According to PBEsol, akimotoite (MgSiO3) (space group R-3) has a frequency of the lowest Γ-point optical mode (negative values denote imaginary frequencies) of 282.5 cm^-1, a mean linear thermal expansivity at 300 K of 6.561 ×10⁻⁶ K⁻¹, a CTE perpendicular to c at 300 K of 5.617 ×10⁻⁶ K⁻¹, an α_c at 300 K of 8.448 ×10⁻⁶ K⁻¹, an overall Grueneisen parameter (T = 300 K) of 1.308 and an isobaric heat capacity C_p at T = 300 K of 80.50 J/(mol K). Experiment gives it a linear thermal expansion coefficient of 8.13 10⁻⁶/K (298 to 876 K, X-ray cell volumes), a linear thermal expansion coefficient of 10 10⁻⁶/K (ilmenite, along c, 298 to 876 K) and a heat capacity of 77 J/(mol K) (300 K, smoothed fit to three published calorimetric data sets). Experiment gives MgSiO3 (Pbca) a Grüneisen parameter of 1.05 (single crystal, 295 K).

At the PET-OMAD-S (machine-learned potential) level, BaSrTe2 (space group P4/mmm) shows a mean linear thermal expansivity at 300 K of 15.12 ×10⁻⁶ K⁻¹, an overall Grueneisen parameter (T = 300 K) of 1.390, an isobaric heat capacity C_p at T = 300 K of 100.12 J/(mol K) and an entropy at 298.15 K of 195.68 J/(mol K).

At the PBEsol, harmonic, at constant volume level, ThTc2Si2 (space group I4/mmm) (element: Tc) shows a PBEsol harmonic phonon heat capacity C_V at 298 K of 111.5 J/(mol K).

According to a learned potential, harmonic, on a structure that the potential relaxed and DFT didn't, Na3VSe2S2 (space group Cc) has an upper-to-lower edge frequency ratio of the lowest phonon band gap (machine-learning potential, 1 if no gap) of 1.4, a vibrational zero-point energy calculated with a machine learning force field of 31.7 meV atom⁻¹ and a MLIP vibrational entropy S_vib at 298 K of 286.4 J/(mol K).

At the PET-MAD, harmonic (on a structure that the potential relaxed and DFT didn't) level, Li4ZnAl (space group P3m1) shows an upper-to-lower edge frequency ratio of the lowest phonon band gap (machine-learning potential, 1 if no gap) of 1, a vibrational zero-point energy calculated with a machine learning force field of 46.0 meV atom⁻¹, a MLIP vibrational entropy S_vib at 298 K of 151.2 J/(mol K) and a lattice specific heat C_v at 298 K (harmonic phonons, ML potential) of 130.8 J/(mol K).

According to PBEsol, harmonic, CsBaI3 (space group P4/nmm) has a PBEsol first phonon gap edge ratio (upper/lower, 1 if gapless) of 1, an E_ZPE from PBEsol phonons of 11.1 meV atom⁻¹, a S_vib (298 K, PBEsol) of 288.0 J/(mol K) and a PBEsol harmonic phonon heat capacity C_V at 298 K of 124.0 J/(mol K).

At the PET-OMAD-S (machine-learned potential) level, hcp Sc (space group P63/mmc) shows a frequency of the lowest Γ-point optical mode (negative values denote imaginary frequencies) of 135.3 cm^-1, a mean linear thermal expansivity at 300 K of 8.456 ×10⁻⁶ K⁻¹, an overall Grueneisen parameter (T = 300 K) of 0.732, an isobaric heat capacity C_p at T = 300 K of 23.98 J/(mol K) and an entropy at 298.15 K of 34.71 J/(mol K). In the lab, it shows a linear thermal expansion coefficient of 10.2 10⁻⁶/K (hexagonal), a Grüneisen parameter of 1.16 (hcp (α), 298 K), a heat capacity of 25.1 J/(mol K) (273 to 373 K, mean over 0-100 C) and a standard entropy of 34.6 J/(mol K) (298.15 K, evaluated compilation).

At the PET-OMAD, harmonic (on a structure that the potential relaxed and DFT didn't) level, RbCu3Se2 (space group P-3m1) (element: Cu) shows an upper-to-lower edge frequency ratio of the lowest phonon band gap (machine-learning potential, 1 if no gap) of 1.18, a vibrational zero-point energy calculated with a machine learning force field of 23.6 meV atom⁻¹, a MLIP vibrational entropy S_vib at 298 K of 263.4 J/(mol K), a lattice specific heat C_v at 298 K (harmonic phonons, ML potential) of 143.4 J/(mol K), a MLIP-predicted mean copper phonon frequency of 135 cm^-1 and a 1D u_rms (Cu, 298 K, ML potential) of 0.164 Å.

According to r2SCAN, quasi-harmonic to first order, at constant pressure, KLaO2 (space group R-3m) has a heat capacity at constant pressure at 300 K (r2SCAN) of 91.6 J/(mol K).

According to PET-OMAD-S (machine-learned potential), ScInAlN3 (space group P3m1) has a frequency of the lowest Γ-point optical mode (negative values denote imaginary frequencies) of 132.8 cm^-1, a mean linear thermal expansivity at 300 K of 9.515 ×10⁻⁶ K⁻¹, a CTE perpendicular to c at 300 K of 11.06 ×10⁻⁶ K⁻¹, an α_c at 300 K of 6.423 ×10⁻⁶ K⁻¹, an overall Grueneisen parameter (T = 300 K) of 1.997 and an isobaric heat capacity C_p at T = 300 K of 117.60 J/(mol K).

At the PBE level, hcp elemental magnesium (Mg) (space group P6_3/mmc) shows a frequency of the lowest Γ-point optical mode (negative values denote imaginary frequencies) of 124.0 cm^-1, a mean linear thermal expansivity at 300 K of 24.40 ×10⁻⁶ K⁻¹, a CTE perpendicular to c at 300 K of 22.35 ×10⁻⁶ K⁻¹, an overall Grueneisen parameter (T = 300 K) of 1.538, an isobaric heat capacity C_p at T = 300 K of 24.64 J/(mol K) and an entropy at 298.15 K of 32.13 J/(mol K). In the lab, it shows a linear thermal expansion coefficient of 26.1 10⁻⁶/K (polycrystal, extruded), a linear thermal expansion coefficient of 26.1 10⁻⁶/K (hcp, single crystal, in the basal plane, 293 to 373 K, direct dilatometry), a Grüneisen parameter of 1.46 (293 K), a heat capacity of 24.9 J/(mol K) (298.15 K, evaluated compilation) and a standard entropy of 32.68 J/(mol K) (298.15 K).

At the PBEsol, harmonic, at constant volume level, Zr2Cu (space group I4/mcm) shows a PBEsol harmonic phonon heat capacity C_V at 298 K of 71.7 J/(mol K).

At the PBEsol, harmonic, at constant volume level, Be2As2O7 (space group Pm) shows a PBEsol harmonic phonon heat capacity C_V at 298 K of 175 J/(mol K).

According to a learned potential, harmonic, on a structure that the potential relaxed and DFT didn't, Y3Ir (space group Pnma) has an upper-to-lower edge frequency ratio of the lowest phonon band gap (machine-learning potential, 1 if no gap) of 1, a vibrational zero-point energy calculated with a machine learning force field of 21.8 meV atom⁻¹ and a MLIP vibrational entropy S_vib at 298 K of 167.2 J/(mol K).

According to PBEsol, Cs2PdC2 (space group P-3m1) has a frequency of the lowest Γ-point optical mode (negative values denote imaginary frequencies) of 26.11 cm^-1, a CTE perpendicular to c at 300 K of 36.02 ×10⁻⁶ K⁻¹, an α_c at 300 K of -8.938 ×10⁻⁶ K⁻¹, an isobaric heat capacity C_p at T = 300 K of 108.30 J/(mol K) and an entropy at 298.15 K of 201.75 J/(mol K).

At the PBEsol, harmonic, at constant volume level, CsWTc2As3 (space group P2_1/m) shows a PBEsol harmonic phonon heat capacity C_V at 298 K of 164.5 J/(mol K).